DFT results

r2SCAN+U gives Mn$_2$CrP$_3$O$_{12}$ in C2/c a theoretical minimum direct band gap of 0.96 eV.

HSE06 predicts that C$_{14}$H$_{14}$S$_2$ in P2$_1$/c has a theoretical minimum direct band gap of 4.23 eV and a theoretical SOC-corrected band gap of 4.23 eV.

r2SCAN+rVV10 predicts that C$_4$H$_9$CaCl$_2$N$_3$O$_{11}$ in P$\bar{1}$ has a theoretical minimum direct band gap of 4.05 eV.

HSE06 gives C$_{36}$H$_{26}$Cl$_2$N$_2$O$_8$ in P$\bar{1}$ a theoretical minimum direct band gap of 2.81 eV and a theoretical SOC-corrected band gap of 2.78 eV.

HSE06 predicts that AuTlI$_6$ in P$\bar{1}$ has a theoretical minimum direct band gap of 1.40 eV, a theoretical SOC-corrected band gap of 1.10 eV and a theoretical SOC-corrected minimum direct gap of 1.30 eV.

HSE06 gives PoO$_2$ in Fm$\bar{3}$m a theoretical minimum direct band gap of 4.19 eV, a theoretical SOC-corrected band gap of 1.88 eV and a theoretical SOC-corrected minimum direct gap of 3.67 eV.

revPBE predicts that ZnSb2O6 in P42/mnm has a theoretical minimum direct band gap of 0.48 eV. In experiments on it, the band gap is 3.35 eV (powder, UV-vis diffuse reflectance).

HSE06 gives CaVP$_2$O$_8$ in C2/m a theoretical minimum direct band gap of 3.21 eV.

HSE06 predicts that NaGd(NH2)4 in C2/c has a theoretical minimum direct band gap of 4.40 eV.

HSE06 gives PbY2O5 in Pbam a theoretical minimum direct band gap of 2.55 eV, a theoretical SOC-corrected band gap of 2.45 eV and a theoretical SOC-corrected minimum direct gap of 2.58 eV.

HSE06 gives IrBa$_3$O$_7$ in P4/mbm a theoretical minimum direct band gap of 0.32 eV.

HSE06 gives Zr$_3$Sc$_4$O$_{12}$ in P$\bar{1}$ a theoretical minimum direct band gap of 5.87 eV.

HSE06 gives Ba$_2$BN$_2$F in Pnma a theoretical minimum direct band gap of 3.69 eV and a theoretical SOC-corrected band gap of 3.69 eV.

r2SCAN+rVV10 gives YBaLiCl$_6$ in P$\bar{3}$1c a theoretical minimum direct band gap of 5.77 eV.

HSE06 gives MnZnPr$_2$O$_6$ in C2/m (remark: 4f levels left out) a theoretical minimum direct band gap of 3.63 eV.

r2SCAN+rVV10 predicts that CdC10N2H8Br2 in Cmmm has a theoretical minimum direct band gap of 2.69 eV.

r2SCAN+rVV10 gives Cs3Dy2ScTe6 in C2/m (remark: 4f levels left out) a theoretical minimum direct band gap of 1.89 eV, a theoretical SOC-corrected band gap of 1.05 eV and a theoretical SOC-corrected minimum direct gap of 1.60 eV.

HSE06 gives Al$_{22}$Mg$_7$O$_{40}$ in Cm a theoretical minimum direct band gap of 5.60 eV and a theoretical SOC-corrected band gap of 5.60 eV.

HSE06 predicts that IrCa$_7$N$_6$ in Ibam has a theoretical minimum direct band gap of 1.27 eV.

HSE06 gives Rb2MnFeCl6 in Immm a theoretical minimum direct band gap of 3.59 eV.

r2SCAN+rVV10 predicts that Rb$_5$Br$_4$Cl in I4/mmm has a theoretical minimum direct band gap of 4.89 eV.

HSE06 gives RhGaSr$_2$O$_5$ in Cmc2$_1$ a theoretical minimum direct band gap of 3.07 eV and a theoretical SOC-corrected band gap of 3.04 eV.

HSE06 predicts that TiAu$_2$Te$_3$ in C2/m has a theoretical minimum direct band gap of 0.58 eV, a theoretical SOC-corrected band gap of 0.39 eV and a theoretical SOC-corrected minimum direct gap of 0.58 eV.

r2SCAN+U+rVV10 predicts that PdCuCl$_6$ in C2/m has a theoretical minimum direct band gap of 0.27 eV.

HSE06 predicts that Be2TeS in I-42d has a theoretical minimum direct band gap of 2.99 eV, a theoretical SOC-corrected band gap of 2.85 eV and a theoretical SOC-corrected minimum direct gap of 2.85 eV.

HSE06 gives GdSCl in P2$_1$/c a theoretical minimum direct band gap of 3.77 eV.

PBEsol-1/2 gives rutile MnF$_2$ (structure optimized with r2SCAN+U) a theoretical minimum direct band gap of 3.56 eV. As measured, it has a band gap of 9.0 eV (rutile).

HSE06 predicts that Pt$_3$SeS$_2$ in P4$_2$/mmc has a theoretical minimum direct band gap of 1.53 eV.

HSE06 gives Al$_4$Y$_4$O$_{11}$ in P1 a theoretical minimum direct band gap of 3.01 eV.

HSE06 gives MnCs$_3$Cl$_7$ in P4/mbm a theoretical minimum direct band gap of 1.89 eV.

HSE06 predicts that C$_6$H$_4$BrNO in P2$_1$/c has a theoretical minimum direct band gap of 4.08 eV and a theoretical SOC-corrected band gap of 4.08 eV.

r2SCANh predicts that Ag3Sn5P6 in I-43m has a theoretical minimum direct band gap of 1.18 eV, a theoretical density of 5.63 g/cm³ and an energy above the convex hull of competing phases of 20 meV per atom.